Crystal, Space group, System, measured, Theory, Result
Ga4Al3P3Sb4, R3m, "biaxial ε∥ = -0.8%, (0001) plane", -, DFT-r2SCAN, unit cell dimension a 4.114 Å; c-axis lattice parameter 71.48 Å; density 4.468 g/cm³; mean distance to the closest neighbouring atom 2.466 Å; shortest Sb–neighbor distance in the first coordination shell 2.575 Å; longest Sb bond length in the first coordination shell 2.674 Å
CuInSnTeSe3, P1, -1.2% [010] uniaxial strain, -, DFT-HSE06, unit cell dimension a 5.775 Å; b lattice parameter 5.846 Å; c-axis lattice parameter 7.090 Å; density 5.507 g/cm³; mean distance to the closest neighbouring atom 2.525 Å; shortest Cu–neighbor distance in the first coordination shell 2.470 Å
LuFe2O4, R-3m, -, "a = 3.441, c = 25.28 Å (diffraction)", rVV10, unit cell dimension a 3.439 Å; c-axis lattice parameter 25.427 Å
paramelaconite (Cu4O3), -, -, "a = 5.837, c = 9.932 Å (paramelaconite)", vdW-DF2, unit cell dimension a 6.087 Å; c-axis lattice parameter 10.054 Å
L12 Cu3Au, Pm-3m, -, a = 3.747 Å (L1_2), revPBE+D3, unit cell dimension a 3.689 Å
Ca2LaAu2, -, "(101)-cut slab, thickness ≈ 8 Å, indices referred to the ordered cell", -, DFT-PBEsol, unit cell dimension a 7.872 Å; b lattice parameter 8.987 Å; mean distance to the closest neighbouring atom 2.912 Å; thickness d from the bottommost to the topmost atom 6.718 Å
gallium monosulfide (GaS), R-3m, -, "a = 3.605, c = 23.45 Å (3-layer polytype, powder X-ray diffraction)", r2SCAN+D3(BJ), unit cell dimension a 3.587 Å; c-axis lattice parameter 23.25 Å